DFT results

compound & symmetry & case & lab value & method & remark & result \\
\hline
fcc iridium & Fm-3m, No. 225 & +3% biaxial strain parallel to (001) & Ir (Fm-3m): product of resistivity and mean free path 3.8 10⁻¹⁶ Ω m² (film, 295 K, by Fuchs' model, Fuchs-Sondheimer fit of resistivity against thickness) & WC & - & density of states N(E) averaged over approximately EF ± 0.2 eV 0.971 states/eV per atom; ⟨vF⟩ 7.465 10⁵ m/s; free-carrier plasma energy averaged over all directions 10.36 eV; in-plane Drude plasma frequency 10.49 eV; c-axis Drude plasma frequency 10.11 eV; directionally averaged resistivity–mean free path product 3.749 10⁻¹⁶ Ω m² \\
OsSrB4 & Cmmm, No. 65 & - & - & a learned potential, at 300 K with vibrations, on a structure that the potential relaxed and DFT didn't & - & mean atomic volume at T = 300 K from a machine-learned force field with lattice vibrations 10.98 A^3/atom \\
CrNi4Cl10 & P-1, No. 2 & - & - & r2SCAN+U+rVV10 & the magnetic order is undecided & total magnetic moment per atom 0.00 μB per atom \\
Ti2CO & R-3m, No. 166 & - & - & r²SCAN & - & ρ 5.14 g/cc; E_hull (compound itself excluded from the hull) -9 meV atom⁻¹; cohesive energy per atom 6.91 eV atom⁻¹; DOS at the Fermi level 0.41 per eV per atom \\